DFT results

formula & space group & system & functional & remark & result & lab value \\
\hline
monoclinic Ni2Au2Zn3 & C2/m & - & r2SCAN & - & average interband ε₂ between 800 and 2500 nm 31 & - \\
polar orthorhombic ZrO2 & - & - & HSE06 & - & calculated smallest valence-to-conduction band separation at the same k-point 5.63 eV & ZrO2 (monoclinic, P21/c): smallest direct gap = 5.3 eV (electron energy loss spectroscopy) \\
WAu5Pd2 & Fmmm & - & EAM (force field) & - & bulk elastic modulus 167 GPa & - \\
orthorhombic RbCuUSe3 & Cmcm & - & r²SCAN+rVV10 & - & zz component of the Rb electric-field-gradient tensor in its principal axis system -1.62 ×10²¹ V/m²; asymmetry parameter η of the Rb EFG tensor 0.95; modulus of the rubidium nuclear quadrupole coupling e²Qq/h 5.24 MHz; highest Rb NQR frequency 2.99 MHz; zz component of the Cu electric-field-gradient tensor in its principal axis system -0.48 ×10²¹ V/m²; asymmetry parameter η of the Cu EFG tensor 0.76 & - \\
hexagonal Ni2HfSi & P63/mmc & - & r2SCAN & - & CIE L* 71; a* value -5; yellowness (b*) 0.00; CIELAB chroma C* 5 & - \\
tetragonal YRuGa5 & P4/mmm & - & r2SCAN & - & spectral extent of optical hyperbolicity 0.00 eV; average interband ε₂ between 800 and 2500 nm 30 & - \\
gray tin (Sn) & - & biaxially strained by +1% in the (110) plane & r2SCAN & without LO-TO splitting & top zone-centre optical mode 186 cm⁻¹ & Sn (alpha-Sn, diamond structure, Fd-3m): highest zone-centre phonon = 197 cm⁻¹ (film, Raman spectroscopy) \\
orthorhombic BaPdSe2 & Cmcm & - & r²SCAN+rVV10 & - & effective hole mass along the crystallographic c axis 0.65 m_e; mh* (∥ a) 3.9 m_e & - \\
Sr2LaFe2O7 & I4/mmm & - & r²SCAN+U & - & spectral extent of optical hyperbolicity 0.74 eV; average interband ε₂ between 800 and 2500 nm 3.2 & - \\
orthorhombic Tl2CrCl3F & Cmmm & - & r²SCAN+U+rVV10 & - & energy above the convex hull 0.0 meV per atom; ρ_calc 6.05 g/cm³; energy of formation including the spin-orbit interaction -1.503 eV atom⁻¹ & - \\
K2LiPt2O6 & C2/m & - & r2SCAN & - & NN Pt–O separation 2.01 Å; NN Li–O separation 2.15 Å; NN K–O separation 2.65 Å & - \\
tetragonal BeCu2SnTe4 & I-4 & - & r2SCAN & - & unit-cell edge length a 6.022 Å; c 11.94 Å; ρ_calc 5.869 g/cm³; average nearest-neighbor distance 2.538 Å; shortest bond length from Sn to its first coordination sphere 2.795 Å; maximum first-shell Sn–neighbour separation r_max 2.795 Å & - \\
orthorhombic Y3O4Br & Cmcm & missing bromine atom & r²SCAN with HSE06 band edges & - & zero-phonon line for hole capture in charge state 0 4.16 eV; lattice reorganization energy λ (h⁺ capture, initial q = 0) 0.73 eV; mean phonon energy ħω for hole capture at q = 0 48 meV; lower-bound estimate of the Huang–Rhys parameter S for hole trapping in charge state 0 15.4; classical barrier height Eb for nonradiative h⁺ capture at q = 0 4.02 eV; luminescence band maximum for radiative capture of a hole by the defect with charge 0 3.43 eV & - \\
triclinic VCo4Ni2 & P1 & - & r2SCAN & - & volume 10.9 Å3/atom & - \\
tetragonal Pt2CoAl & P4/mmm & - & optPBE-vdW & - & wavenumber of the lowest-lying optical phonon at the Brillouin zone centre (negative if imaginary) 66.06 cm⁻¹ & - \\
Ag2HfTe3 & P21/m & - & r²SCAN+rVV10 & - & average QTAIM atomic volume of Ag 20.7 Å^3; average QTAIM atomic volume of Hf 15.3 Å^3; average QTAIM atomic volume of Te 38.0 Å^3 & - \\